First-principles data

At the PBE0 level, a complex of hydrogen at an interstitial site and a substitutional phosphorus impurity at the silicon site (H_i–P_Si) in sinoite (disilicon dinitride oxide) shows a pairing energy for (P_Si-H_i)× from P_Si• + H_i′ (> 0 is attractive) of 1.46 eV and a pairing energy for (P_Si-H_i)′′ from P_Si′ + H_i′ (> 0 is attractive) of 0.33 eV.
According to r2SCAN, NiIr (space group Cm) has a net spin magnetic moment including spin–orbit interaction of 1.03 μB per formula unit.
At the r2SCAN+U level, a random alloy of V0.25Ga1.75O3 (space group R-3c) shows a mixing enthalpy ΔH_mix of 8.8 meV atom⁻¹, a ΔH_mix/[x(1 − x)] of 0.201 eV per shared site, a ρ of 6.24 g/cm3 and a volume expansion relative to Vegard's rule of 0.2 %.
At the r2SCAN with spin–orbit coupling level, holes in HgCd3O4 (space group Pmn21) (remark: The undoped crystal's own electrons and holes change the coefficient by 10 μV/K or more up to 10²⁰ per cm³ at 300 K, up to 10²⁰ at 600 K and up to 10²¹ at 900 K, and the second set's often at heavier doping and lower temperature too. Those values, of which some even have their sign reversed, hang on the gap, and on giving electrons and holes the same relaxation time. r2SCAN usually makes a gap too narrow. HSE06 gives these bands a gap of 0.56 eV) shows a Seebeck coefficient at 600 K and a carrier concentration of 1e+18 cm⁻³ of -68 uV/K, a Seebeck coefficient at 600 K and a carrier concentration of 1e+19 cm⁻³ of -55 uV/K, a Seebeck coefficient at 600 K and a carrier concentration of 1e+20 cm⁻³ of 103 uV/K and a Seebeck coefficient at 600 K and a carrier concentration of 1e+21 cm⁻³ of 134 uV/K.
At the r2SCAN level, BOF (boron fluoride oxide) (space group Pca2_1) shows a shear elastic modulus of 36 GPa and a Young's modulus of elasticity of 81 GPa.
At the r2SCAN level, Be2GeSiN4 (space group I-4) (temp. 300 K) shows a lattice thermal conductivity along the a axis of 87 W/(m·K), a lattice thermal conductivity along the b axis of 87 W/(m·K) and a lattice part of the thermal conductivity along c of 110 W/(m·K).
According to r2SCAN, BaSr2In2O6 (space group I4/mmm) has a mean Bader atomic volume of barium of 23.1 Å^3, a mean Bader atomic volume of strontium of 18.1 Å^3, a mean Bader atomic volume of indium of 13.2 Å^3 and a mean Bader atomic volume of oxygen of 15.9 Å^3.
At the TASK level, CaF2 (space group Fm-3m) (-1% uniaxial strain along [110]) shows a calculated lowest direct band-gap energy E_dir of 10.52 eV. When unstrained CaF2 (fluorite, Fm-3m) is measured, the smallest direct gap is 11.7 eV (single crystal, Γ15-Γ1 interband transition, above exciton peak, reflection spectra).
At the r2SCAN level, InCrTeO6 (space group P321) shows a shear elastic modulus of 88 GPa and a Young's modulus of elasticity of 227 GPa.
According to PBEsol, VFePt2 (space group Pmmn) (remark: doubtful) has an average volume per atom of 13 Å³/atom.
At the r2SCAN level, Sc2Co5CuB2 (space group P4/mbm) shows an absolute value of eQV_zz/h at the copper nucleus of 0.487 MHz, a highest zero-field quadrupole resonance frequency of the Cu nuclei of 0.243 MHz, a principal component of the electric field gradient at the boron site of 0.22 ×10²¹ V/m², an electric field gradient asymmetry η at the boron nucleus of 0.06, an absolute value of eQV_zz/h at the boron nucleus of 0.220 MHz and a highest zero-field quadrupole resonance frequency of the B nuclei of 0.110 MHz.
According to r2SCAN+rVV10, C17H15N2O2 (space group Cc) has an effective density of states in the valence band at room temperature of 2.7e+20 cm^-3, an energy separation to the next valence band of the same spin of 0.00 eV and an absolute energy difference between the majority- and minority-spin VBMs of 0.92 eV.
According to r2SCAN, BaTaN2 (space group R-3m) has a frequency of the lowest Γ-point optical mode (negative values denote imaginary frequencies) of 58.33 cm⁻¹.
According to r2SCAN+rVV10, a vertical ZrSeS/ZrSe2 heterostructure of monolayers has an interfacial binding energy (Eb) of 13.6 meV Å⁻², an interlayer distance of 3.36 Å and an interface dipole of -0.000706 eV.
According to r2SCAN, La3Pt4Ga2 (space group C2/m) has a bandwidth of hyperbolic dispersion of 0.00 eV and a mean imaginary part of the interband dielectric function from 800 to 2500 nm of 39.
According to PBEsol, a substitutional gallium impurity at the nickel site (Ga_Ni) (next to 4 B, 6 Co, 1 Fe and 4 Ni) in FeCo4Ni3B4 (space group Amm2) (1-in-9 replacement) (remark: doubtful) has an average DOS within approximately ±0.4 eV of the Fermi level of 0.883 states/eV per atom, a spin polarization near the Fermi level of -13.89 %, a net spin magnetisation per cell of 9.334 Bohr magnetons and a max. atomic spin moment ms of 1.855 Bohr magnetons.
According to r2SCAN, Co2GaGe (space group P4/mmm) has a bare plasma frequency ωpl of 5.44 eV, an rms electron group velocity at EF of 6.69 ×10⁵ m/s, a ρλ of 11.6 ×10⁻¹⁶ Ω m², a lowest plasma frequency ωp of 5.22 eV, a maximum Drude plasma frequency of 5.54 eV and a ρλ product along the best axis of 11.2 ×10⁻¹⁶ Ω m².
At the HSE06 with spin–orbit coupling level, BiAuOS (space group C2/m) shows a Seebeck coefficient S of the undoped material at room temperature of 76 uV/K, a Seebeck coefficient S of the undoped material at 600 K of 57 uV/K and a Seebeck coefficient S of the undoped material at 900 K of 45 uV/K.
At the HSE06 level, HfTi3Ni4Ga2Bi2 (space group C2) shows a formation energy per atom of -0.5 eV atom⁻¹.
At the r2SCAN+rVV10 with HSE06 band edges level, I-4 ZnAl2Te4(100) on P63/mmc MoSe2(0001) shows a VBO (film − the substrate) of -0.79 eV and a CBO (film − the substrate) of 0.00 eV.
At the r2SCAN level, NbPtCu (space group P-6m2) shows an optical dielectric constant (real part, 633 nm) of 3.0 and a dielectric loss factor ε″ at 633 nm wavelength of 19.
According to PBEsol, CaGa2Se4 (calcium selenogallate) (space group Cccm) has a formation energy per atom of -1.0 eV atom⁻¹.
According to rMS-RPBEl, CuPdP (space group F-43m) has an average volume per atom of 14 Å³/atom.
At the DD-RSH-CAM with spin-orbit coupling level, BaHgSe2 (space group Pmc2_1) (r2SCAN+rVV10 optimized structure) shows a calculated minimum direct energy gap of 1.87 eV. When BaHgSe2 (Pmc21) is measured, the band gap is 1.56 eV (optical diffuse reflectance spectroscopy).
According to r2SCAN+rVV10, C2H6N4NaO4P (space group C2/c) has a C44 of 14.3 GPa, a C55 of 21.6 GPa, a C66 of 10.6 GPa, a C15 of -4.2 GPa, a C25 of -12.4 GPa and a C35 of 2.1 GPa.
At the r2SCAN level, Pd8InSb2 (space group C2/m) shows a bulk elastic modulus of 140 GPa.
According to r2SCAN, Ti2Co3In (space group P4/mmm) has a L* value of 77, an a* value of 2, a CIELAB yellow-blue coordinate b* of 0.00 and a chroma in the CIE L*a*b* colour space of 2.
According to r2SCAN, ScIr4Zn8 (space group I4/mmm) has a bare plasma frequency ωpl of 5.14 eV, an rms electron group velocity at EF of 6.59 ×10⁵ m/s, a ρλ of 13.1 ×10⁻¹⁶ Ω m², a lowest plasma frequency ωp of 4.49 eV, a maximum Drude plasma frequency of 5.43 eV and a ρλ product along the best axis of 12.2 ×10⁻¹⁶ Ω m².
At the r2SCAN level, Sr3Y2P4 (space group Pmc21) shows a magnetic moment of 0.0 μ_B/atom.
At the HSE06 level, MgNi2O4 (space group Pnma) shows a calculated single-spin-channel band gap of 3.76 eV.
At the GAM level, Ir2SnPb3 (space group Pn-3m) shows a frequency of the lowest Γ-point optical mode (negative values denote imaginary frequencies) of 47.06 cm⁻¹.
According to HSE06, Y3BiO7 (space group Cmcm) has a calculated band-gap energy of 2.9 eV.